Within r²SCAN+rVV10, Ba₃PAt₂ (C2/m) is found to have a Ba 5d projected DOS at the Fermi level (states/eV per Ba atom) of 0.83, a P 3p projected DOS at the Fermi level (states/eV per P atom) of 0.056 and an At 6p projected DOS at the Fermi level (states/eV per At atom) of 0.034. Within r²SCAN+U, K₂MoCl₂F₄ (C2/m) is found to have a size of the Mo NMR quadrupolar coupling CQ of 3.70 MHz, a highest nuclear quadrupole resonance frequency of molybdenum of 1.08 MHz, a main component Vzz of the EFG tensor at Cl of 11.8 ×10²¹ V/m², a chlorine electric field gradient (EFG) asymmetry parameter of 0.11, a size of the Cl NMR quadrupolar coupling CQ of 23.3 MHz and a highest nuclear quadrupole resonance frequency of chlorine of 11.7 MHz. Within DFT-r2SCAN, Ti2MnSi2 (P4/mbm) is found to have a color coordinate L* of 75, a CIELAB red-green coordinate a* of 2, a CIELAB yellow-blue coordinate b* of 0.00 and a C* (CIELAB color) of 2. Sn₃Bi (Immm) was studied in r²SCAN+rVV10, where its main component Vzz of the EFG tensor at Bi equals -20.5 ×10²¹ V/m², its bismuth electric field gradient (EFG) asymmetry parameter equals 0.47, its size of the Bi NMR quadrupolar coupling CQ equals 209 MHz and its highest nuclear quadrupole resonance frequency of bismuth equals 34.2 MHz. Within r²SCAN+rVV10, Rh(111) on Sr-ended SrZrO3(010) (orthorhombic perovskite structure) is found to have an interfacial distance of 2.30 Å. Within DFT-r2SCAN, Cs₂MgSnTe₄ (I4̄2m) is found to have a static k value of 8.1. Within r²SCAN+U, a neutral H vacancy in Fe2(HPO3)3 (P63/m) (H-rich) is found to have an energy of formation of 0.82 eV. Within r²SCAN+rVV10, C2H12N6O6S2Zn (Fdd2) is found to have a main component Vzz of the EFG tensor at S of -20.4 ×10²¹ V/m², a sulfur electric field gradient (EFG) asymmetry parameter of 0.13, a size of the S NMR quadrupolar coupling CQ of 34.3 MHz and a highest nuclear quadrupole resonance frequency of sulfur of 17.2 MHz. Li₃CuS₂ (Ibam) was studied in DFT-r2SCAN, where its main component Vzz of the EFG tensor at Cu equals -10.2 ×10²¹ V/m², its copper electric field gradient (EFG) asymmetry parameter equals 0.19, its size of the Cu NMR quadrupolar coupling CQ equals 54.4 MHz, its highest nuclear quadrupole resonance frequency of copper equals 27.4 MHz, its main component Vzz of the EFG tensor at S equals 4.33 ×10²¹ V/m² and its sulfur electric field gradient (EFG) asymmetry parameter equals 0.06. InHCl (I4/mmm) was studied in r²SCAN+rVV10, where its distance to the convex hull equals 36 meV atom⁻¹, its cohesive energy equals 2.74 eV per atom and its density equals 3.43 g/cm^3. Within DFT-r2SCAN, Zr₂Zn (Cmcm) is found to have a spectral reflectance R(λ) at 450 nm of 55 %, a spectral reflectance R(λ) at 550 nm of 54 %, a spectral reflectance R(λ) at 633 nm of 58 % and a spectral reflectance R(λ) at 650 nm of 59 %. CO2 (P42/mnm) (at 2 GPa) was studied in PET-MAD-S 1.6+D3(BJ) (machine-learned potential), where its V/N equals 12.3 Å^3/atom. When CO2 (Pa-3) at ambient pressure is measured, the volume is 14.82 Å³/atom (150 K, diffraction).